{"compound": "AuZnGaSe₃ (gold zinc gallium selenide)", "space_group": "Cm", "method": "r²SCAN", "remark": "without LO-TO splitting", "maximum zone-center phonon frequency (no LO-TO splitting) [cm-1]": 264}
{"compound": "InAlCr2O6", "space_group": "R3", "method": "r2SCAN+U", "per-atom electron population of the occupied In(5s) states": 0.5, "occupied In 5s band center relative to the valence band maximum [eV]": -5.80, "per-atom electron population of the occupied In(5p) states": 0.7, "occupied In 5p band center relative to the valence band maximum [eV]": -4.39, "per-atom electron population of the occupied Al(3p) states": 0.6, "occupied Al 3p band center relative to the valence band maximum [eV]": -4.46}
{"compound": "KTlS₃ (potassium thallium sulfide)", "space_group": "Cmc2₁", "method": "r2SCAN+D4+SOC", "electron band mass [m₀]": 0.33}
{"compound": "YAg₆Ge₂ (yttrium silver germanide)", "space_group": "P4/mmm", "method": "r²SCAN", "per-atom electron population of the occupied Ge(4p) states": 3.2, "occupied Ge 4p band centre relative to EF [eV]": -3.39}
{"compound": "AsOF", "space_group": "P2₁/c", "system": "germanium replacing arsenic (GeAs), 1 out of 8", "method": "rVV10", "ΔE_sub [eV]": 0.64}
{"compound": "Lu₄CaTlNaO₈", "space_group": "P2/c", "method": "r²SCAN", "E_form [eV atom⁻¹]": -3.16}
{"compound": "LaIrIn3", "space_group": "I4mm", "method": "N12", "lowest q = 0 optical phonon frequency ν_opt (minus sign if imaginary) [cm-1]": 50.45}
{"compound": "spinel CdCr2O4", "space_group": "Fd-3m", "method": "r2SCAN+U", "hull distance [meV atom⁻¹]": 0.0, "calculated density [g/cm³]": 5.81, "observed": "density 5.89 g/cm³ (spinel, X-ray density)"}
{"compound": "chalcopyrite CdGeAs₂", "system": "under biaxial strain of -2.4% in the (100) plane", "method": "HSE", "theoretical band gap [eV]": 0.55, "observed": "unstrained CdGeAs2 (I-42d): band gap 0.57 eV"}
{"compound": "CaSn₂Te₃ (calcium tin telluride)", "space_group": "Immm", "system": "T = 300 K", "method": "r2SCAN+rVV10", "median mean free path of heat carriers [nm]": 4.7, "median group velocity vg of the heat carriers [km/s]": 1.5, "median lifetime of the phonons responsible for heat conduction [ps]": 2.7}
{"compound": "CaNaClBr₂", "space_group": "Cmcm", "method": "HSE", "polycrystalline transverse sound velocity [km/s]": 1.425, "Debye temperature from elastic wave velocities [K]": 156.3}
{"compound": "Nb2RhAu", "space_group": "P4/mmm", "method": "r²SCAN", "avg. Bader vol. (Nb) [Å³]": 14.0, "avg. Bader vol. (Rh) [Å³]": 17.5, "avg. Bader vol. (Au) [Å³]": 19.7}
{"compound": "Ta-V-Cu compound Ta₂V₃Cu", "space_group": "R3̄m", "method": "r2SCAN+rVV10", "E_form [eV atom⁻¹]": -0.02}
{"compound": "ZrTiHf2O8", "space_group": "Immm", "method": "GGA-PBEsol", "remark": "doubtful: two programs disagree under PBEsol", "κl,avg (300 K) [W/(m·K)]": 7.533, "lattice thermal conductivity (κxx + κyy + κzz)/3 at 300 K with one isotope per element [W/(m·K)]": 7.560}
{"compound": "AgZnCr₄Se₈ (silver zinc chromium selenide)", "space_group": "F4̄3m", "system": "T = 300 K", "method": "r²SCAN", "size of cubic forces relative to harmonic forces in per cent for classical thermal motion": 19, "percent of heat-carrying phonon scattering due to four-phonon processes": 7, "off-diagonal contribution to lattice thermal conductivity in percent": 3}
{"compound": "Nb-Cr-Mn compound Nb₅CrMn₄", "space_group": "P4/mmm", "system": "under biaxial strain of -3% in the (001) plane", "method": "GGA-PBEsol", "average volume per atom [Å3/atom]": 13.4}
{"compound": "chalcopyrite CdGeP2", "space_group": "I-42d", "method": "HSE06+SOC", "Seebeck coefficient along a at zero doping and T = 900 K [μV/K]": -490, "Seebeck coefficient Sc of the undoped material at 900 K [μV/K]": -444}
{"compound": "Nb₇N₉ (niobium nitride)", "space_group": "P3₁21", "method": "r²SCAN", "net spin moment [μB/atom]": 0.00}
{"compound": "Cs₂NaYI₆ (cesium sodium yttrium iodide)", "space_group": "P2₁/c", "method": "r2SCAN+U, at the ground state's structure", "Ce(III) 5d level depth below EC (est.) [eV]": 0.97}
{"compound": "SrMnPdGe₂ (strontium manganese palladium germanide)", "space_group": "I4̄m2", "method": "r²SCAN", "nearest-neighbour bond length d(Mn–Ge) [Å]": 2.56, "nearest-neighbour bond length d(Pd–Ge) [Å]": 2.56, "nearest-neighbour bond length d(Sr–Ge) [Å]": 3.28}
{"compound": "CaNiO₂ (calcium nickel oxide)", "space_group": "P4/mmm", "system": "P = 12 GPa", "method": "PBEsol+DMFT", "maximum PM-phase persistent d-shell moment [μ_B]": 1.218, "highest instantaneous on-site magnetic moment of the d electrons [μ_B]": 1.546, "quasiparticle mass renormalisation": 7.721}
{"compound": "Sr₂Pd₃AgAs₄ (strontium palladium silver arsenide)", "space_group": "P4̄m2", "method": "r²SCAN", "stiffness matrix element C11 [GPa]": 130, "stiffness matrix element C12 [GPa]": 57.2, "stiffness matrix element C13 [GPa]": 74.6, "stiffness matrix element C33 [GPa]": 136, "stiffness matrix element C44 [GPa]": 39.3, "stiffness matrix element C66 [GPa]": 23.6}
{"compound": "amorphous Zr62Ba38 oxide", "method": "r2SCAN+rVV10", "remark": "a learned potential made the glass", "k_min(300 K) in the Cahill-Pohl model [W/(m·K)]": 0.72, "Cahill minimum lattice thermal conductivity κ_min at high temperature [W/(m·K)]": 0.77, "longitudinal sound velocity [km/s]": 4.44, "transverse sound velocity [km/s]": 2.27}
{"compound": "PbCdSn2Se4", "space_group": "Pmmm", "method": "r²SCAN", "average volume per atom [Å3/atom]": 26.7}